Calculated properties

Task: estimate the r2SCAN+U result for MnInO3 (P63/mmc).
Answer: quadrupole coupling size (In) 191 MHz and highest NQR line (In) 31.8 MHz

Task: estimate the DFT (r2SCAN) result for calcium sulfide (P6₃/mmc, No. 194).
Answer: energy above hull 96 meV/atom, cohesive energy 4.88 eV/atom and density 2.56 g/cm³
Measurements on CaS (oldhamite, Fm-3m) find a density of 2.58 g/cm³ (298 K). Measurements on CaS (rock salt, Fm-3m) find a cohesive energy of 219.1 kcal/mol.

Q: What does DFT (PBEsol) give for ordered Sc₀.₆Al₀.₄N (R-3m, No. 166)?
A: The lowest optical phonon at the zone centre (negative if imaginary) is 121.7 cm⁻¹, the mean lattice thermal conductivity at 300 K is 21.60 W/(m K), the lattice thermal conductivity across the c axis at 300 K is 22.28 W/(m K) and the mean lattice thermal conductivity at 300 K with a single isotope of each element is 21.61 W/(m K).

Q: What does DFT (r2SCAN) give for ordered Mg₀.₂₅Zn₀.₇₅Se (I-42m, No. 121)?
A: The mean phonon frequency (Mg) is 256 cm-1, the mean phonon frequency (Zn) is 144 cm-1 and the mean phonon frequency (Se) is 154 cm-1.

Q: What does DFT (r2SCAN) give for a dilute Si solute in Cu2MnAl Heusler alloy (Fm-3m) (remark: it replaces Al)?
A: The heat of solution at saturation is 0.73 eV and the change of volume is -2.0 Å³ per solute atom.

Task: estimate the DFT (r2SCAN) result for LaC₂AtO₆ (C2/c, No. 15).
Answer: electron mass (at 6° from [101]) 2.9 m_e, electron mass (at 7° from [10−1]) 9.6 m_e and electron mass (along b) 9.8 m_e

Task: estimate the DFT (r2SCAN) result for KH₃Cl₄ (R-3c, No. 167).
Answer: quadrupole coupling size (H) 0.110 MHz and highest NQR line (H) 0.083 MHz

Q: What does DFT (r2SCAN) give for ordered ScSe₀.₅S₀.₅ (P-6m2, No. 187)?
A: The magnetic moment is 0.00 μB/atom.

Q: What does r2SCAN+rVV10 give for InPS₄ (P2₁/c, No. 14)?
A: The bulk modulus is 16 GPa.

Task: estimate the r2SCAN+U result for CaFe3Si4O12 (C2) (remark: has imaginary modes).
Answer: most imaginary phonon frequency -314 cm-1, highest phonon frequency 1121 cm-1 and highest longitudinal phonon frequency at gamma 1101 cm-1

Task: estimate the DFT (r2SCAN) result for ScPd₁₄In (P4/mmm, No. 123).
Answer: plasma frequency 4.06 eV, rms Fermi velocity 3.33 ×10⁵ m/s, resistivity times mean free path 11.7 ×10⁻¹⁶ Ω m², lowest plasma frequency 3.59 eV, highest plasma frequency 4.28 eV and resistivity times mean free path along best axis 10.7 ×10⁻¹⁶ Ω m²

Task: estimate the hybrid DFT (HSE06) result for Al₃O₃N (R-3m, No. 166).
Answer: calculated least direct gap 5.89 eV

Task: estimate the DFT (r2SCAN) result for Sr6Pd3Zn (P21/m).
Answer: electrons per atom (filled shells, Pd 4d) 9.7, band centre from the Fermi level (filled shells, Pd 4d) -2.82 eV, electrons per atom (filled shells, Zn 3d) 10 and band centre from the Fermi level (filled shells, Zn 3d) -7.46 eV

Q: What does DFT (r2SCAN) give for Ni₃Sn₄ (C2/m, No. 12)?
A: The shear modulus is 55 GPa and the Young's modulus is 143 GPa.
In the lab, it shows a shear modulus of 50 GPa (293 K, from Young's modulus and Poisson's ratio measured in compression) and a Young's modulus of 133.3 GPa (monoclinic).

Task: estimate the hybrid DFT (HSE06) result for magnesium oxide (Fm-3m, No. 225).
Answer: calculated band gap 6.54 eV
As measured, it has a band gap of 7.6 eV.

Task: estimate the DFT (r2SCAN) result for SrScAsO (Pmc2₁, No. 26) (remark: elastically unstable).
Answer: density 3.74 g/cm³